First-principles data

CuRhScZn (F-43m, no. 216) by DFT-HSE06 -> volume per atom 15 Å3/atom
BaBiLi2P (I4mm, no. 107) by DFT-PBEsol -> mean density of states in a window of roughly ±0.2 eV centred on EF 0.206 states/eV per atom, shear modulus (VRH average) 28.66 GPa, Young's modulus (Voigt–Reuss–Hill average) 68.19 GPa, C11 82.58 GPa, C12 14.81 GPa, C13 20.60 GPa
SnO (Pca21) by r2SCAN + SOC -> Seebeck coefficient Sa of the undoped material at 900 K -539 μV/K, intrinsic c-axis thermopower at 900 K -577 μV/K
AcH6La (R-3m, no. 166) by DFT-r2SCAN -> Bader partial charge averaged over La sites 1.89 e, Bader partial charge averaged over Ac sites 1.99 e, Bader partial charge averaged over H sites -0.65 e
LaMgCuP2 (P3m1) by DFT-r2SCAN (remark: signs depend on the cell's orientation) -> d31 coefficient for second-harmonic generation -21.9 pm/V, d33 coefficient for second-harmonic generation -11.6 pm/V, d22 coefficient for second-harmonic generation -2.87 pm/V
Ga2Hf2Y (P4/mbm, no. 127) by DFT-r2SCAN -> resistivity × MFP, worst axis 19.0 ×10⁻¹⁶ Ω m²
F8Li2PuU (I-4, no. 82) by r2SCAN+U -> net spin moment 0.2 μ_B/atom
AlBaLaS4 (P21/m, no. 11), tin substitutional on aluminum (Sn_Al), 1-in-4 replacement by DFT-PBEsol -> total spin magnetic moment of the cell 1 μ_B, highest spin magnetic moment among all atomic sites 0.154 μ_B
O5Si2Sn (P-1, no. 2) by r2SCAN+rVV10 -> density 3.80 g/cc, formation energy ΔEcp relative to the most competing phases 93 meV/atom, cohesive energy 5.98 eV per atom
CaNiSiSr (R3m, no. 160) by r2SCAN+rVV10 -> monolayer strain on release from the crystal 2.0 %, centre-to-centre layer separation in the crystal 7.87 angstrom, distance of closest approach between atoms of different layers 4.50 angstrom
GeNiO3 (R32, no. 155) by DFT-PBEsol -> net spin moment 0.4 μ_B/atom
InMnV (I4mm, no. 107) by DFT-PBEsol -> mean density of states in a window of roughly ±0.2 eV centred on EF 1.064 states/eV per atom, mean carrier speed at the Fermi energy 2.041 10⁵ m/s, shear modulus (VRH average) 79.09 GPa, Young's modulus (Voigt–Reuss–Hill average) 205.1 GPa, C11 278.3 GPa, C12 125.9 GPa
ClO3SbTe (Pnma, no. 62) by r2SCAN+rVV10 -> E_hull 0.0 meV/atom, cohesive energy 3.79 eV per atom, density 5.08 g/cc, formation energy with SOC -1.246 eV per atom
reidite (zirconium silicate) (I41/a, no. 88) by rigid-ion Morse (force field) -> softest optical mode frequency at q = 0 (negative if unstable) 228.4 cm-1
Ca3LiMg3S7SeY (R3m, no. 160) by DFT-r2SCAN -> hydrogenic donor binding energy 44.4 meV, hydrogenic donor radius 11.0 angstrom, static dielectric constant for point-charge screening 14.7
AgCu2Se2TaTe2 (Cmm2, no. 35) by an optimally tuned hybrid (PBE-based, with a spin-orbit correction) -> min. direct gap minus Eg (optimally tuned hybrid DFT) 0.73 eV
CuFeMg30O32 (P4/mmm, no. 123) by r2SCAN+U -> dNN(Fe–O) 2.01 angstrom, dNN(Mg–O) 2.03 angstrom, dNN(Cu–O) 2.08 angstrom
LiLa4AuO8 (Cmmm), holes by HSE06 + SOC (remark: The holes are so heavy that they may hop rather than move in bands, which the calculation assumes) -> thermoelectric power (TEP) at 900 K with doping of 1e+18 per cubic centimetre 846 μV/K, thermoelectric power (TEP) at 900 K with doping of 1e+19 per cubic centimetre 647 μV/K, thermoelectric power (TEP) at 900 K with doping of 1e+20 per cubic centimetre 449 μV/K, thermoelectric power (TEP) at 900 K with doping of 1e+21 per cubic centimetre 251 μV/K
FeNiSi (Pnma, no. 62) by DFT-r2SCAN -> highest magnetic moment on any atom 2.32 μ_B, μ_0M_s 0.00 T, abs(P(EF)) 0.00 %, energy of the lowest non-ferromagnetic order relative to the ferromagnetic state -19 meV per magnetic atom
L12 titanium trialuminide, at 600 kelvin by DFT-r2SCAN -> heat-carrier mean free path (median) 9.8 nm, v_median of heat-carrying phonons 3.3 km/s, median lifetime of the phonons responsible for heat conduction 3.5 ps
thiospinel CuIr2S4 by DFT-r2SCAN -> volume per atom 17 Å3/atom [observed: volume = 17.05 Å³/atom (295 K, diffraction)]
Nb6MoW3 (Amm2) by DFT-HSE06 -> softest optical mode frequency at q = 0 (negative if unstable) 68.79 cm-1
theta-alumina, magnesium–vacancy defect pair (Mg_Al–Vac_Al) by DFT-r2SCAN (remark: Mg_Al–v_Al(-4) may not be converged; Mg_Al–v_Al can rearrange into a lower defect; v_Al(-3) may not be converged) -> binding energy Eb (energy released on pairing) for Mg_Al[-1] + Vac_Al[-3] ⇌ (Mg_Al–Vac_Al)[-4] -0.92 eV
lithium hafnium chloride (Li2HfCl6), selenium substitutional on chlorine (Se_Cl) in a sheet, 1-in-24 replacement by DFT-HSE06 -> cell parameter a 6.377 angstrom, vertical height h between the lowest and highest atoms 3.224 angstrom, ⟨dNN⟩ (dopant site, 3-fold coordination) 2.848 angstrom, relative change in area per atom 0.379 %